IrSnTe₄ (No. 10)
functional: rVV10
formation energy per atom: -0.19 eV per atom

Ga₂SeS (No. 10), uniaxial strain ε = +0.5% along [010]
functional: HSE06
theoretical lowest direct band-gap energy E_dir: 2.488 eV

antimonselite (Sb₂Se₃)
functional: LAK
remark: without LO-TO splitting
maximum zone-center phonon frequency (no LO-TO splitting): 233 cm-1
observed: highest zone-centre phonon = 213 cm⁻¹ (at 300 K, by Raman spectroscopy, on a single crystal)

La₅AsTe₄ (No. 139)
functional: r2SCAN+rVV10
unscreened plasma energy of the conduction electrons: 3.97 eV
smallest eigenvalue of the unscreened plasma frequency tensor: 3.14 eV
lowest bulk plasmon energy: 10.42 eV
solar absorptance α_s (opaque): 58 %
visible light transmittance of a 10 nm film: 68 %
bandwidth of hyperbolic dispersion: 0.00 eV

YMg₄Pt₂ (No. 136)
functional: r2SCAN
main component V_zz of the EFG tensor at Y: -6.33 ×10²¹ V/m²
asymmetry parameter η of the Y EFG tensor: 0.36
main component V_zz of the EFG tensor at Mg: 1.76 ×10²¹ V/m²
asymmetry parameter η of the Mg EFG tensor: 0.34
size of the Mg NMR quadrupolar coupling C_Q: 8.48 MHz
highest ν_NQR(Mg): 2.49 MHz

Sc5C2 (P-3m1)
functional: r2SCAN
D_calc: 3.14 g/cm^3
E_compound − E_competing phases: 2 meV atom⁻¹
crystal binding energy relative to isolated atoms: 5.55 eV per atom
density of states at the Fermi level: 0.58 per eV per atom

βII-Li₂ZnSiO₄
functional: r2SCAN
electron band mass: 0.47 m₀

WSSe (No. 6)
functional: HSE06@PBE
theoretical electronic band gap: 1.39 eV
observed: WSSe (P3m1): optical gap = 1.9 eV (film, 1 layer, 0 K, photoluminescence)

CrPSe₃S (No. 12), calculated at 300 K
functional: r2SCAN+rVV10
upper cut-off frequency enclosing 50% of the integrated spectral thermal conductivity κ(ω): 38 cm-1
upper cut-off frequency enclosing 90% of the integrated spectral thermal conductivity κ(ω): 89 cm-1

K₂URuO₆ (No. 225)
functional: r2SCAN
interband imaginary permittivity ε″ at 0.5 eV: 0.05
interband imaginary permittivity ε″ at 0.75 eV: 0.30
interband imaginary permittivity ε″ at 1 eV: 0.38
interband imaginary permittivity ε″ at 1.25 eV: 2.0
interband imaginary permittivity ε″ at 1.5 eV: 9.6
interband imaginary permittivity ε″ at 2 eV: 2.0

BaCu₄Al₈ (No. 139)
functional: r2SCAN
unscreened plasma energy of the conduction electrons: 4.64 eV
lowest bulk plasmon energy: 14.31 eV
plasmonic figure of merit −ε′/ε″ at 633 nm: 0.14
solar absorptance α_s (opaque): 32 %
visible light transmittance of a 10 nm film: 11 %
bandwidth of hyperbolic dispersion: 0.00 eV

GeV₃O₉ (No. 9)
functional: r2SCAN+U
pressure derivative of the band gap: -46.8 meV/GPa
theoretical slope of E_g versus the natural logarithm of volume: 2.29 eV
theoretical logarithmic volume derivative of the minimum direct bandgap: 1.80 eV
normalized volume derivative of the magnetic moment, (V/M)(dM/dV): -0.07
B: 49.0 GPa